Compound & Symmetry & System & lab value & Functional & Result \\
\hline
HfTaB4 & Pmmm & - & - & DFT-PBEsol & orientation-averaged linear thermal expansion coefficient α$_L$(300 K) 5.586 ppm/K; thermodynamic Grüneisen parameter γ$_{th}$ at room temperature 1.693; molar heat capacity at constant pressure and 300 K 98.40 J/(mol K); entropy at 298.15 K 88.50 J/(mol K) \\
IrRh3Al4 & Im-3m & - & - & PET-OMAD-S (machine-learned potential) & orientation-averaged linear thermal expansion coefficient α$_L$(300 K) 9.120 ppm/K; thermodynamic Grüneisen parameter γ$_{th}$ at room temperature 1.945; molar heat capacity at constant pressure and 300 K 181.28 J/(mol K); entropy at 298.15 K 206.24 J/(mol K) \\
B1 NaBr & - & under an applied pressure of 4 GPa & NaBr (B1, Fm-3m) at ambient pressure: heat capacity 52.3 J/(mol K) (298 K), standard entropy 86.82 J/(mol K) (298 K); NaBr (rock salt, Fm-3m) at ambient pressure: Grüneisen parameter 1.697 (298 K); NaBr (rocksalt, Fm-3m) at ambient pressure: linear thermal expansion coefficient 42 10⁻⁶/K (293 K) & DFT-PBEsol & orientation-averaged linear thermal expansion coefficient α$_L$(300 K) 21.16 ppm/K; thermodynamic Grüneisen parameter γ$_{th}$ at room temperature 1.443; molar heat capacity at constant pressure and 300 K 49.08 J/(mol K); entropy at 298.15 K 75.96 J/(mol K) \\
K2Fe4O7 & P-31m & - & - & r2SCAN+U, quasi-harmonic to first order, at constant pressure & heat capacity at constant pressure at room temperature (r2SCAN+U) 264 J/(mol K) \\
Zr$_3$Mo$_2$Al$_3$B & P6$_3$/mcm, No. 193 & - & - & a learned potential, quasi-harmonic to first order, at constant pressure, on a structure that the potential relaxed and DFT didn't & heat capacity at constant pressure at 300 K by a learned potential 198.0 J/(mol K) \\
rock-salt ScS & - & - & - & DFT-PBEsol & orientation-averaged linear thermal expansion coefficient α$_L$(300 K) 12.37 ppm/K; thermodynamic Grüneisen parameter γ$_{th}$ at room temperature 1.870; molar heat capacity at constant pressure and 300 K 46.24 J/(mol K); entropy at 298.15 K 52.28 J/(mol K) \\
SrAg2Si2 & I4/mmm & - & - & PET-OMAD-S (machine-learned potential) & lowest zone-center optical phonon frequency (negative if imaginary) 87.58 cm^-1; orientation-averaged linear thermal expansion coefficient α$_L$(300 K) 16.01 ppm/K; thermodynamic Grüneisen parameter γ$_{th}$ at room temperature 1.867; molar heat capacity at constant pressure and 300 K 119.85 J/(mol K); entropy at 298.15 K 175.40 J/(mol K) \\
ZnIn$_2$S$_4$ & Imma, No. 74 & element: Zn & - & PET-MAD, harmonic (on a structure that the potential relaxed and DFT didn't) & first phononic band gap edge ratio from a machine-learned interatomic potential (upper/lower, 1 when there is no gap) 1.05; E$_{ZP}$ (ML potential) 35.1 meV per atom; harmonic lattice entropy at 298 K from ML force field phonons 228.2 J/(mol K); lattice specific heat C$_v$ at 298 K (harmonic phonons, ML potential) 160.3 J/(mol K); centroid of the Zn partial VDOS from a machine-learned force field (MLFF) 108 cm^-1 \\
β-NaFeO2-type ZnGeN$_2$ & - & element: Ge & - & r2SCAN+rVV10, harmonic, at constant volume & harmonic vibrational heat capacity at 298 K calculated with r2SCAN 70.0 J/(mol K) \\
Li$_2$MnCl$_4$ & Fd$\bar{3}$m, No. 227 & - & - & r2SCAN+U, quasi-harmonic to first order, at constant pressure & heat capacity at constant pressure at room temperature (r2SCAN+U) 170.1 J/(mol K) \\
ZrPtSi & Pnma, No. 62 & - & - & DFT-PBEsol & lowest zone-center optical phonon frequency (negative if imaginary) 80.65 cm^-1; orientation-averaged linear thermal expansion coefficient α$_L$(300 K) 7.509 ppm/K; thermodynamic Grüneisen parameter γ$_{th}$ at room temperature 1.938; molar heat capacity at constant pressure and 300 K 68.43 J/(mol K); entropy at 298.15 K 86.79 J/(mol K) \\
ordered ScGa$_{0.5}$Al$_{0.5}$ & Cmcm, No. 63 & - & - & PBEsol, harmonic, at constant volume & constant-volume heat capacity at 298 K (PBEsol, harmonic approximation) 46.4 J/(mol K) \\
AlBNAs & R3m, No. 160 & - & - & DFT-PBEsol & entropy at 298.15 K 55.76 J/(mol K) \\
Li$_5$NdB$_{16}$O$_{28}$ & P1, No. 1 & - & - & r2SCAN, quasi-harmonic to first order, at constant pressure, with the electrons' part, if any & heat capacity at constant pressure at room temperature (r2SCAN) 655 J/(mol K) \\
B1 KF & - & - & linear thermal expansion coefficient 31.4 10⁻⁶/K (300 K), Grüneisen parameter 1.52 (295 K, quoted experimental value), heat capacity 49.04 J/(mol K) (298 K), standard entropy 66.5 J/(mol K) (NaCl type, 298 K) & DFT (LDA) & orientation-averaged linear thermal expansion coefficient α$_L$(300 K) 25.69 ppm/K; thermodynamic Grüneisen parameter γ$_{th}$ at room temperature 1.524; molar heat capacity at constant pressure and 300 K 48.28 J/(mol K); entropy at 298.15 K 61.94 J/(mol K) \\
CoVO$_3$ & P$\bar{1}$, No. 2 & - & - & harmonic phonons (r2SCAN+U, with PBEsol+U's Born charges) & ratio of upper to lower edge of the lowest phonon band gap (r2SCAN+U, 1 if no gap) 1; zero-point vibrational energy (ZPVE) calculated with r2SCAN+U 68.9 meV per atom; S$_{vib}$ (298 K, r2SCAN+U) 86.0 J/(mol K); C$_V$ at 298 K (harmonic, r²SCAN+U) 94.5 J/(mol K) \\
ordered Zn$_{0.5}$Hg$_{0.5}$Te & P$\bar{4}$m2, No. 115 & - & - & DFT-PBEsol & orientation-averaged linear thermal expansion coefficient α$_L$(300 K) 7.049 ppm/K; thermodynamic Grüneisen parameter γ$_{th}$ at room temperature 0.762; molar heat capacity at constant pressure and 300 K 48.78 J/(mol K); entropy at 298.15 K 93.90 J/(mol K) \\
Zr$_3$V$_2$Sn$_3$B & P6$_3$/mcm, No. 193 & - & - & a learned potential, quasi-harmonic to first order, at constant pressure, on a structure that the potential relaxed and DFT didn't & heat capacity at constant pressure at 300 K by a learned potential 205.2 J/(mol K) \\
CaPb$_3$ & Pm$\bar{3}$m, No. 221 & - & - & DFT-PBEsol & lowest zone-center optical phonon frequency (negative if imaginary) 43.46 cm^-1; orientation-averaged linear thermal expansion coefficient α$_L$(300 K) 20.83 ppm/K; thermodynamic Grüneisen parameter γ$_{th}$ at room temperature 1.910; molar heat capacity at constant pressure and 300 K 102.92 J/(mol K); entropy at 298.15 K 208.72 J/(mol K) \\
ZrOsSn & P$\bar{6}$2m, No. 189 & element: Sn & - & PBEsol, harmonic, at constant volume & constant-volume heat capacity at 298 K (PBEsol, harmonic approximation) 71.4 J/(mol K) \\
K$_2$TaSbO$_6$ & Fm$\bar{3}$m, No. 225 & element: Sb & - & r2SCAN, harmonic, at constant volume & harmonic vibrational heat capacity at 298 K calculated with r2SCAN 196 J/(mol K) \\
ordered Ga$_{0.75}$Al$_{0.25}$P & R3m, No. 160 & - & - & PET-OMAD-S (machine-learned potential) & lowest zone-center optical phonon frequency (negative if imaginary) 60.68 cm^-1; orientation-averaged linear thermal expansion coefficient α$_L$(300 K) 4.462 ppm/K; α$_{⊥c}$(300 K) 3.989 ppm/K; α$_c$ at room temperature 5.408 ppm/K; thermodynamic Grüneisen parameter γ$_{th}$ at room temperature 0.598; molar heat capacity at constant pressure and 300 K 43.40 J/(mol K) \\
Ca$_2$GaSeBr$_5$ & P3m1, No. 156 & - & - & PET-MAD, harmonic (on a structure that the potential relaxed and DFT didn't) & first phononic band gap edge ratio from a machine-learned interatomic potential (upper/lower, 1 when there is no gap) 1.14; E$_{ZP}$ (ML potential) 24.3 meV per atom; harmonic lattice entropy at 298 K from ML force field phonons 374.4 J/(mol K); lattice specific heat C$_v$ at 298 K (harmonic phonons, ML potential) 215.1 J/(mol K) \\
layered LiRhO$_2$ & - & - & - & PET-OMAD-S (machine-learned potential) & entropy at 298.15 K 69.84 J/(mol K) \\